Simulation summary

Q: What does r²SCAN give for Rh2PdSn4 in R-3m?
A: The permittivity at 633 nm (ε1) is -0.50 and the permittivity at 633 nm (ε2) is 13.

Q: What does r2SCAN+U give for SrFeP2O7 in P21/c (at 300 K)?
A: The lattice thermal conductivity is 2.2 W/(m K), the isotopically pure lattice thermal conductivity is 2.2 W/(m K), the lattice thermal conductivity in 100 nm grains is 1.8 W/(m K), the lattice thermal diffusivity is 1.0 mm²/s, the isochoric heat capacity is 2.16 MJ/(m³ K) and the heat capacity weighted anharmonic linewidth percent of frequency is 2.1.

Task: estimate the r²SCAN result for FeCoNi3 in Cmcm.
Answer: site moments (Fe) 3.07 μB and site moments (Co) 1.97 μB

Q: What does HSE give for Na2O2 in P-62m?
A: The volume is 12.3 Å³/atom.
In the lab, Na2O2 (P-62m) shows a volume of 12.40 Å³/atom (diffraction).

Task: estimate the r²SCAN result for MoCo2Rh in Amm2.
Answer: formation energy 0.00 eV/atom

Q: What does r2SCAN+rVV10 give for Tl2CdGeTe4 in I-42m?
A: The mean Bader basin volume (Tl) is 29.1 Å³, the mean Bader basin volume (Cd) is 22.1 Å³, the mean Bader basin volume (Ge) is 19.4 Å³ and the mean Bader basin volume (Te) is 38.4 Å³.

Q: What does r²SCAN give for Ba2NiSi3 in Fmmm?
A: The interband ε2 (3 eV) is 11 and the interband ε2 (5 eV) is 8.1.

Q: What does HSE06 + spin-orbit coupling give for free holes in rhombohedral ScF3 in R-3c (remark: The holes are so heavy that they may hop rather than move in bands, which the calculation assumes)?
A: The Seebeck coefficient at 600 K (doping 1e+18 per cm³) is 885 μV/K, the Seebeck coefficient at 600 K (doping 1e+19 per cm³) is 687 μV/K, the Seebeck coefficient at 600 K (doping 1e+20 per cm³) is 488 μV/K and the Seebeck coefficient at 600 K (doping 1e+21 per cm³) is 289 μV/K.

Q: What does HSE give for Hg2SiO4 in Pnma?
A: The calculated band gap is 1.90 eV.

Q: What does r²SCAN give for ErRh3Si2 in P6/mmm?
A: The states at the Fermi level is 0.25 per eV per atom.

Q: What does HSEsol give for Be7Cd8SnGe16P32 in I-4?
A: The formation energy is -0.15 eV/atom.

Q: What does r2SCAN+rVV10 give for Rb2TeBr4I2(101) surface in I4/m (6.4 Å thick layer)?
A: The surface energy is 0.13 J/m2.